{"compound": "TiMo3", "space_group": "Fm-3m", "method": "DFT-LDA", "volume [Å^3/atom]": 15}
{"compound": "NbRh5In4", "space_group": "P4/mmm", "method": "r2SCAN meta-GGA", "volume [Å^3/atom]": 16}
{"compound": "aluminum selenide (Al2Se3)", "space_group": "R-3m, rhombohedral", "method": "r2SCAN+D3(BJ)", "volume [Å^3/atom]": 21, "observed": "Al2Se3 (Cc): volume 24.63 Å³/atom (diffraction)"}
{"compound": "Sc2CoAlGe", "space_group": "C2/m, monoclinic", "method": "SevenNet-l3i5 (machine-learned potential)", "volume [Å^3/atom]": 18}
{"compound": "calcium fluoride (CaF2)", "space_group": "Fm-3m, cubic", "method": "AFQMC", "volume [Å^3/atom]": 14, "observed": "volume 13.50 Å³/atom (100 K, diffraction)"}
{"compound": "Ag5Au6Zn", "space_group": "Cmmm, orthorhombic", "method": "r2SCAN meta-GGA", "volume [Å^3/atom]": 17}
{"compound": "CdSnS", "space_group": "Cmcm", "system": "at 1 GPa", "method": "r2SCAN+rVV10", "volume [Å^3/atom]": 24}
{"compound": "RbAg2PS4", "space_group": "I-42m, tetragonal", "method": "r2SCAN meta-GGA", "volume [Å^3/atom]": 23}
{"compound": "Sr4SnN4", "space_group": "P-1, triclinic", "method": "r2SCAN meta-GGA", "volume [Å^3/atom]": 19}
{"compound": "Pd3Te8", "space_group": "R-3, rhombohedral", "system": "at 4 GPa", "method": "MACE-MPA-0 (machine-learned potential)", "volume [Å^3/atom]": 24}
{"compound": "NaCuHgGeS4", "space_group": "C2, monoclinic", "method": "HSE06 hybrid DFT", "volume [Å^3/atom]": 22}
{"compound": "Y5AgAl4", "space_group": "P4/mmm, tetragonal", "method": "r2SCAN meta-GGA", "volume [Å^3/atom]": 24}
{"compound": "Ba2Sr2AsSbBr2", "space_group": "P2/m", "method": "HSE06 hybrid DFT", "volume [Å^3/atom]": 39}
{"compound": "ZrAl3-type Pd3In", "system": "+2% equibiaxial strain in (100)", "method": "HSE06 hybrid DFT", "volume [Å^3/atom]": 16}
{"compound": "tungsten (W)", "space_group": "Im-3m, cubic", "system": "uniaxial [110] strain of +0.75%", "method": "PET-MAD-S 1.6 (machine-learned potential)", "volume [Å^3/atom]": 16, "observed": "unstrained W (Im-3m): volume 15.85 Å³/atom (diffraction)"}
{"compound": "C7H4BClF3KO", "space_group": "P21/c, monoclinic", "method": "r2SCAN+rVV10", "volume [Å^3/atom]": 12}
{"compound": "CaLaY2Te4", "space_group": "Imma, orthorhombic", "system": "46% unlike-species pairs, Imma ordering", "method": "r2SCAN meta-GGA", "volume [Å^3/atom]": 31}
{"compound": "orthorhombic CsMgH3", "method": "r2SCAN meta-GGA", "volume [Å^3/atom]": 17}
{"compound": "Cu2ZnGeTe4", "space_group": "I-4, tetragonal", "method": "r2SCAN meta-GGA", "volume [Å^3/atom]": 27}
{"compound": "Mg3HgSSe3", "space_group": "Pm, monoclinic", "method": "r2SCAN meta-GGA", "volume [Å^3/atom]": 26}
{"compound": "Ba2PtGe", "space_group": "R3m, rhombohedral", "method": "r2SCAN+rVV10", "volume [Å^3/atom]": 38}
{"compound": "Pd2CuSn4", "space_group": "R-3m, rhombohedral", "method": "r2SCAN meta-GGA", "volume [Å^3/atom]": 21}
{"compound": "Sr6Ag2N", "space_group": "P21/c", "method": "r2SCAN meta-GGA", "volume [Å^3/atom]": 35}
{"compound": "BaYNiTe3", "space_group": "C2/m", "method": "r2SCAN+rVV10", "volume [Å^3/atom]": 30}